Formula  Symmetry  System  Functional  Remark  Result  lab value
tetragonal Ag3Al4  I4mm  -  r²SCAN  -  electrons per atom (filled shells, Ag 4d) 9.8; band centre from the Fermi level (filled shells, Ag 4d) -5.62 eV; electrons per atom (filled shells, Al 3p) 2.3; band centre from the Fermi level (filled shells, Al 3p) -4.23 eV  -
triclinic C26H6F10N2  P-1  -  r²SCAN+rVV10  -  energy above hull 418 meV/atom; cohesive energy 5.58 eV/atom; density 1.80 g/cm³  -
two-layer pseudowollastonite (CaO3Si)  -  Cl dopant on an O site (ClO), at (0.23, 0.4, 0.39), Wyckoff 8f, defect E_form minimized over allowed chemical potentials  r²SCAN with HSE06 band edges  -  formation energy with Fermi level in mid gap 1.53 eV  -
cubic CaGaH5  F-43m  -  LDA  -  hole mass (harmonic mean over directions) 0.551 m_e  -
BrRhTe  -  nanosheet  HISS  -  calculated widest gap near the Fermi level 2.462 eV; calculated gap between filled and empty levels 2.462 eV  -
NbRhGe  P-6m2  -  r²SCAN  -  interband ε2 (3 eV) 20; interband ε2 (5 eV) 19  -
monoclinic CoSi2Y2  C2/m  -  r²SCAN  -  states at the Fermi level 0.53 per eV per atom  -
CrRh6Ag  P4/mmm  -  PBEsol  -  lowest optical phonon at the zone centre (negative if imaginary) 94.29 cm⁻¹  -
tetragonal ordered AlSb0.5P0.5  I-42d  -  strained cells' levels (r²SCAN, without spin-orbit coupling)  -  holes' deformation potential 1.9 eV  -
monoclinic C8H7BrO2  P2_1  -  r²SCAN+rVV10  -  volume 10.2 Å³/atom  volume = 11.03 Å³/atom (298 K, diffraction)
tetragonal Co2NiW  I4/mmm  -  r²SCAN  -  mean Bader basin volume (W) 13.8 Å³; mean Bader basin volume (Co) 11.0 Å³; mean Bader basin volume (Ni) 11.0 Å³  -
triclinic C22H32N2O5  P1  -  r²SCAN+rVV10  -  mean Bader basin volume (C) 8.7 Å³; mean Bader basin volume (H) 6.7 Å³; mean Bader basin volume (O) 15.8 Å³; mean Bader basin volume (N) 13.3 Å³  -
MnC6N2H4Br2  P21  -  r²SCAN+rVV10  -  electrons per atom (filled shells, Mn 3d) 5.2; band centre from the valence band top (filled shells, Mn 3d) -2.24 eV; electrons per atom (filled shells, C 2p) 2.4; band centre from the valence band top (filled shells, C 2p) -6.05 eV; electrons per atom (filled shells, N 2p) 3.4; band centre from the valence band top (filled shells, N 2p) -5.37 eV  -
monoclinic ordered PbSe0.2Te0.8  C2/m  -  HSE06  -  shortest distance from Se to its first shell of neighbours 3.130 Å; longest distance from Se to its first shell of neighbours 3.131 Å  -
rhombohedral GaN  R3m  -0.8% (0001) biaxial strain  r²SCAN  -  lowest optical phonon at the zone centre (negative if imaginary) 89.74 cm⁻¹; mean electronic relative permittivity 5.427; long-wavelength refractive index (mean over directions) 2.330; birefringence (extraordinary less ordinary index) 0.032  unstrained GaN (P63mc): refractive index = 2.6 (at 400 nm); unstrained GaN (hexagonal, P63mc): electronic permittivity = 5.35 (298 K)
a-O-La-Si (18.2 at.% La and 18.2 at.% Si, balance O)  -  H dopant on an O site (HO), site-averaged  HSE06  this method missed its lab check; a learned potential made the glass  vertical level above valence band (charge 0 to +1) 2.91 eV; vertical level below conduction band (charge 0 to +1) 2.93 eV; vertical level above valence band (charge 0 to -1) 5.69 eV; vertical level below conduction band (charge 0 to -1) 0.16 eV; vertical level above valence band (charge -1 to 0) 2.01 eV; vertical level below conduction band (charge -1 to 0) 3.92 eV  -
monoclinic C12H14Cl2N4Pd2  P2_1/c  -  HSE06  -  calculated band gap 2.02 eV  -
rhombohedral IO6Sr2Tl  R3  -  r²SCAN  -  calculated band gap 2.91 eV  -
cubic SeTh  Fm-3m  -  r²SCAN+rVV10  -  interband ε2 (0.5 eV) 25; interband ε2 (0.75 eV) 41; interband ε2 (1 eV) 46; interband ε2 (1.25 eV) 19; interband ε2 (1.5 eV) 10; interband ε2 (2 eV) 4.6  -
trigonal Al6O15Sb4  P3  -  r²SCAN  -  bulk modulus 42 GPa  -
orthorhombic CeSSe2Tb  Cmcm  -  r²SCAN+rVV10  -  electrons per atom (filled shells, S 3p) 4.6; band centre from the valence band top (filled shells, S 3p) -3.22 eV  -
monoclinic RhSSn  P2_1/c  mobile electrons  r²SCAN + SOC  The undoped crystal's own electrons and holes change the coefficient by 10 μV/K or more up to 10¹⁹ per cm³ at 300 K, up to 10²⁰ at 600 K and up to 10²¹ at 900 K, and the second set's often at heavier doping and lower temperature too. Those values, of which some even have their sign reversed, hang on the gap, and on giving electrons and holes the same relaxation time. r2SCAN usually makes a gap too narrow. HSE06 gives these bands a gap of 0.53 eV  highest power factor over relaxation time (300 K) 14 ×10¹⁰ W/(m K² s); highest power factor over relaxation time (600 K) 37 ×10¹⁰ W/(m K² s); highest power factor over relaxation time (900 K) 48 ×10¹⁰ W/(m K² s)  -
chalcopyrite BeN2Sn  -  -  r²SCAN  -  powder d 1.20 pm/V; largest d with pump and harmonic polarised alike 1.64 pm/V; Miller ratio 0.009 pm/V  -
orthorhombic GaTi2  Cmcm  -  r²SCAN  -  shear modulus 60.6 GPa; Young's modulus 154 GPa; Poisson ratio 0.27; density 5.62 g/cm³; hydrostatic bulk modulus 114 GPa; universal anisotropy index 0.53  -